Simulation summary

Calculations on Tl<sub>3</sub>PaV<sub>2</sub>Te<sub>6</sub> (C2/m) with r2SCAN+rVV10 yield a Pa magnetic moment of 0.49 Bohr magnetons and a V magnetic moment of 2.55 Bohr magnetons.

With r2SCAN, we obtain for hcp Co (P63/mmc) a Co magnetic moment of 1.89 Bohr magnetons. In the lab, it shows an ordered moment of 1.71 μB (powder, for Co).

Calculations on SrYMg<sub>2</sub> (P4/mmm) with r2SCAN yield an Y magnetic moment of 0.14 Bohr magnetons.

With r2SCAN, we obtain for FeCoPt (I4mm) a Fe magnetic moment of 3.16 Bohr magnetons, a Co magnetic moment of 2.03 Bohr magnetons and a Pt magnetic moment of 0.42 Bohr magnetons.

With r2SCAN+U+rVV10, we obtain for Cs<sub>4</sub>NaMn<sub>3</sub>Br<sub>12</sub> (Im-3m) a Mn magnetic moment of 4.38 Bohr magnetons.

With r2SCAN, we obtain for Nb<sub>2</sub>Fe<sub>3</sub>Pt<sub>4</sub> (C2/m) a Nb magnetic moment of -0.42 Bohr magnetons.

Calculations on Rb<sub>2</sub>NaUCl<sub>6</sub> (P2<sub>1</sub>/c) with r2SCAN+U yield a U magnetic moment of 2.71 Bohr magnetons.

Calculations on BiHfIrO6 (P-31c) with r2SCAN yield an Ir magnetic moment of 0.80 Bohr magnetons and an O magnetic moment of 0.14 Bohr magnetons.